| crystal | space group | case | experimental value | functional | remark | result |
|---|---|---|---|---|---|---|
| Ag2GaInO4 | P-3m1 | - | - | HSE06 | - | calculated VBM–CBM gap 1.75 eV |
| NaTlCuI3 | P21/m | - | - | r²SCAN+rVV10 | - | EFG Vzz (Na) -0.125 ×10²¹ V/m²; asymmetry parameter of the electric field gradient at Na 0.57; abs(CQ) for Na 0.313 MHz; highest nuclear quadrupole resonance frequency of sodium 0.165 MHz; EFG Vzz (Tl) 5.25 ×10²¹ V/m²; asymmetry parameter of the electric field gradient at Tl 0.82 |
| VSe4Br | No. 15 | - | - | r²SCAN+rVV10 | - | EFG Vzz (V) 4.89 ×10²¹ V/m²; asymmetry parameter of the electric field gradient at V 0.31; abs(CQ) for V 6.15 MHz; highest nuclear quadrupole resonance frequency of vanadium 1.30 MHz; EFG Vzz (Br) -20.0 ×10²¹ V/m²; asymmetry parameter of the electric field gradient at Br 0.16 |
| MoP | No. 62 | - | MoP (P-6m2): band gap 0 eV (a metal, no gap) | HSE06 | - | calculated VBM–CBM gap 0.00 eV |
| ZrSe | No. 189 | - | - | HSE06 | doubtful: it includes the strain energy of another functional's geometry | formation energy from the elements -1.19 eV/atom |
| Na2InRhCl6 | R3 | - | - | PBEsol | - | lowest Γ-point phonon frequency excluding acoustic modes (imaginary reported as negative) 70.24 cm-1 |
| TiGeF6 | Fm-3m | - | - | r²SCAN+U | - | K0 66 GPa |
| K3AuGe4 | No. 59 | electron transport | - | r²SCAN with spin–orbit coupling | The undoped crystal's own electrons and holes change the coefficient by 10 μV/K or more up to 10¹⁹ per cm³ at 900 K, and the second set's often at heavier doping and lower temperature too. Those values hang on the gap, and on giving electrons and holes the same relaxation time. r2SCAN usually makes a gap too narrow. HSE06 gives these bands a gap of 1.13 eV | thermoelectric power at 300 K and a carrier density of 1e+18 cm⁻³ -504 μV/K; thermoelectric power at 300 K and a carrier density of 1e+19 cm⁻³ -310 μV/K; thermoelectric power at 300 K and a carrier density of 1e+20 cm⁻³ -144 μV/K; thermoelectric power at 300 K and a carrier density of 1e+21 cm⁻³ -39 μV/K |
| MgS | F-43m | - | - | r2SCAN | - | k²_max (thickness-shear mode) 4.9 %; maximum e31,f of a clamped film 0.31 C m⁻²; maximum energy harvesting figure of merit 1.7 GPa |
| RuOs2O6 | No. 58 | (301) slab | - | r2SCAN | - | surface formation energy 1.63 J m⁻² |
| Sr2TeF2 | No. 139 | - | - | r2SCAN | doubtful | average electron effective mass 0.50 m0 |
| ordered Hg0.75Zn0.25S | No. 215 | electron transport | - | HSE06 with spin–orbit coupling | - | (PF/τ)_max (300 K) 1.2 ×10¹⁰ W/(m K² s); (PF/τ)_max (600 K) 3.4 ×10¹⁰ W/(m K² s); (PF/τ)_max (900 K) 6.2 ×10¹⁰ W/(m K² s) |
| ordered Mg0.5Zn0.5Ag | No. 123 | - | - | r2SCAN | - | real part of the relative permittivity at 633 nm -15; absorptive part ε2 of the complex permittivity for 633 nm light 15 |
| Bi2TeS2 | No. 160 | - | - | r²SCAN, of the electrons alone, at long wavelengths | - | birefringence Δn 0.938; real part of the refractive index 3.870 |
| ordered Sn0.8Ge0.2Se | No. 79 | positive charge carriers (holes) | - | r²SCAN with spin–orbit coupling | The undoped crystal's own electrons and holes change the coefficient by 10 μV/K or more up to 10¹⁹ per cm³ at 600 K and up to 10²⁰ at 900 K, and the second set's often at heavier doping and lower temperature too. Those values hang on the gap, and on giving electrons and holes the same relaxation time. r2SCAN usually makes a gap too narrow. HSE06 gives these bands a gap of 0.34 eV | (S²σ/τ)_max at T = 300 K subject to abs(S) ≥ 100 μV/K 14 ×10¹⁰ W/(m K² s) |
| Ca2SnGe2 | No. 127 | (201) slab | - | r2SCAN | - | surface formation energy 0.65 J m⁻² |